Calculated properties

When SnAu₆Ag [Amm2, orthorhombic] is calculated with DFT-r2SCAN, the calculated energy gap including spin-orbit interaction is 0.00 eV.
We ran DFT-HSE06 on NaTl5Ag4S10 [I-4] and found that its calculated energy gap including spin-orbit interaction is 0.65 eV.
When ZnIrFe₁₄ [Cmmm, orthorhombic] is calculated with DFT-r2SCAN, the calculated energy gap including spin-orbit interaction is 0.00 eV.
We ran DFT-r2SCAN on Au₁₁NiBa [C2/m, monoclinic] and found that its calculated energy gap including spin-orbit interaction is 0.00 eV.
We ran DFT-HSE06 on KTaW5S12 [Pm] and found that its calculated energy gap including spin-orbit interaction is 1.92 eV.
We ran DFT-r2SCAN on GdPtGe2 [Immm] and found that its calculated energy gap including spin-orbit interaction is 0.00 eV.
When a chemically disordered alloy of ZnMgO (Zn fraction 0.867) [P6₃mc, hexagonal] is calculated with DFT-HSE06, the calculated energy gap including spin-orbit interaction is 2.81 eV and the calculated band-gap bowing is 0.42 eV.
When InIr₄La₈ [C2/m, monoclinic] is calculated with DFT-r2SCAN, the calculated energy gap including spin-orbit interaction is 0.00 eV.
When Cu₁₂Sb₃AsS₁₆ [Amm2, orthorhombic] is calculated with DFT-HSE06, the calculated energy gap including spin-orbit interaction is 0.90 eV, the ρ is 4.59 g/cm³ and the E_hull (compound itself excluded from the hull) is 3 meV/atom.
When Pt₂CeCaAs₂ [P3̄m1, trigonal] is calculated with DFT-r2SCAN, the calculated energy gap including spin-orbit interaction is 0.00 eV.
When Au₂YCa [P4/mmm, tetragonal] is calculated with DFT-r2SCAN, the calculated energy gap including spin-orbit interaction is 0.00 eV.
We ran DFT-HSE06 on WTe2 [Pmn21] and found that its calculated energy gap including spin-orbit interaction is 0.00 eV. In experiments on WTe2 (1T' monolayer, Pmn21), the band gap is 0.06 eV (monolayer, film, doped, ARPES).
When FeNi2Pt9 [P4/mmm] is calculated with DFT-r2SCAN, the calculated energy gap including spin-orbit interaction is 0.00 eV.
When Y₃SbS₂ [P3̄m1, trigonal] is calculated with DFT-HSE06, the calculated energy gap including spin-orbit interaction is 0.00 eV.
We ran DFT-r2SCAN on Zn₂HfSc₂ [Cmcm, orthorhombic] and found that its calculated energy gap including spin-orbit interaction is 0.00 eV.
When Ag₃CuHf₂ [P4mm, tetragonal] is calculated with DFT-r2SCAN, the calculated energy gap including spin-orbit interaction is 0.00 eV.